Calculated properties

## CSi$_{3}$ [P3m1]
DFT-PBEsol results
lowest optical phonon at the zone centre (negative if imaginary): 131.3 cm⁻¹
mean linear thermal expansion coefficient at 300 K: -0.957 10⁻⁶/K
thermal expansion coefficient across the c axis at 300 K: -5.956 10⁻⁶/K
thermal expansion coefficient along the c axis at 300 K: 9.039 10⁻⁶/K
mean Grüneisen parameter at 300 K: -0.135
heat capacity at constant pressure at 300 K: 73.48 J/(mol K)

## NaSnP [P6$_{3}$mc]
PET-OMAD-S (machine-learned potential) results
lowest optical phonon at the zone centre (negative if imaginary): 35.10 cm⁻¹
mean linear thermal expansion coefficient at 300 K: 25.46 10⁻⁶/K
thermal expansion coefficient across the c axis at 300 K: 18.01 10⁻⁶/K
thermal expansion coefficient along the c axis at 300 K: 40.38 10⁻⁶/K
mean Grüneisen parameter at 300 K: 1.450
heat capacity at constant pressure at 300 K: 72.72 J/(mol K)

## fluorite-type PtAl2 [Fm-3m]
DFT-PBE results
lowest optical phonon at the zone centre (negative if imaginary): 229.1 cm⁻¹
mean linear thermal expansion coefficient at 300 K: 8.903 10⁻⁶/K
mean Grüneisen parameter at 300 K: 1.588
heat capacity at constant pressure at 300 K: 70.11 J/(mol K)
entropy at 298.15 K: 90.45 J/(mol K)

## ordered Hg$_{0.5}$Zn$_{0.5}$S [R3m]
PET-OMAD-S (machine-learned potential) results
lowest optical phonon at the zone centre (negative if imaginary): 39.56 cm⁻¹
mean linear thermal expansion coefficient at 300 K: 5.298 10⁻⁶/K
mean Grüneisen parameter at 300 K: 0.595
heat capacity at constant pressure at 300 K: 46.28 J/(mol K)
entropy at 298.15 K: 73.08 J/(mol K)

## RuCoNiAl3 [P4mm]
PET-OMAD-S (machine-learned potential) results
lowest optical phonon at the zone centre (negative if imaginary): 138.2 cm⁻¹
mean linear thermal expansion coefficient at 300 K: 9.753 10⁻⁶/K
mean Grüneisen parameter at 300 K: 1.734
heat capacity at constant pressure at 300 K: 133.62 J/(mol K)
entropy at 298.15 K: 141.36 J/(mol K)

## wurtzite indium monoantimonide (InSb) [P6$_{3}$mc], Cmc2₁ starting structure
DFT-PBEsol results
lowest optical phonon at the zone centre (negative if imaginary): 28.50 cm⁻¹
mean linear thermal expansion coefficient at 300 K: 4.773 10⁻⁶/K
thermal expansion coefficient across the c axis at 300 K: 4.359 10⁻⁶/K
thermal expansion coefficient along the c axis at 300 K: 5.600 10⁻⁶/K
mean Grüneisen parameter at 300 K: 0.525
heat capacity at constant pressure at 300 K: 48.48 J/(mol K)
lab value: InSb (F-43m): linear thermal expansion coefficient 5.04 10⁻⁶/K (300 K, handbook value), Grüneisen parameter 0.8, heat capacity 49.6 J/(mol K) (300 K, listed as cv); InSb (I, F-43m): linear thermal expansion coefficient 5.04 10⁻⁶/K (single crystal, 300 K); InSb (sphalerite, F-43m): linear thermal expansion coefficient 4.7 10⁻⁶/K (300 K)

## L12 Pt$_{3}$Sn
PET-OMAD-S (machine-learned potential) results
lowest optical phonon at the zone centre (negative if imaginary): 92.20 cm⁻¹
mean linear thermal expansion coefficient at 300 K: 10.97 10⁻⁶/K
mean Grüneisen parameter at 300 K: 2.683
heat capacity at constant pressure at 300 K: 99.84 J/(mol K)
entropy at 298.15 K: 173.28 J/(mol K)

## delafossite copper aluminum dioxide (CuAlO2) [R$\bar{3}$m]
DFT-PBEsol results
lowest optical phonon at the zone centre (negative if imaginary): 153.4 cm⁻¹
mean linear thermal expansion coefficient at 300 K: 6.627 10⁻⁶/K
thermal expansion coefficient across the c axis at 300 K: 9.179 10⁻⁶/K
thermal expansion coefficient along the c axis at 300 K: 1.522 10⁻⁶/K
mean Grüneisen parameter at 300 K: 1.174
heat capacity at constant pressure at 300 K: 71.28 J/(mol K)
lab value: linear thermal expansion coefficient 11.2 10⁻⁶/K (delafossite, along a, 298 to 1273 K), linear thermal expansion coefficient 11 10⁻⁶/K (delafossite, along a), linear thermal expansion coefficient 4.1 10⁻⁶/K (delafossite, along c, 298 to 1273 K)